formula, source, unit cell volume [Å³]
"YAs (NaCl type, Fm-3m, Z = 4)", measured, 193.7
"CeSnPt (Pnma, Z = 4, powder, X-ray diffraction)", measured, 277.2
"Ti2GeC (MAX phase, P63/mmc, Z = 2)", measured, 105.5
"InCuW2O8 (C2/c, 48 atoms per cell, diffraction)", measured, 560.9
"TlSe (TlSe type, I4/mcm, 16 atoms per cell, normal conditions)", measured, 450.2
"AgCl (Fm-3m, 8 atoms per cell, 298 K)", measured, 171
"HoB2 (AlB2 type, P6/mmm, 3 atoms per cell, X-ray powder diffraction)", measured, 35.49
"LiCoO2 (R-3m, hexagonal axes, Z = 3, powder X-ray diffraction)", measured, 96.39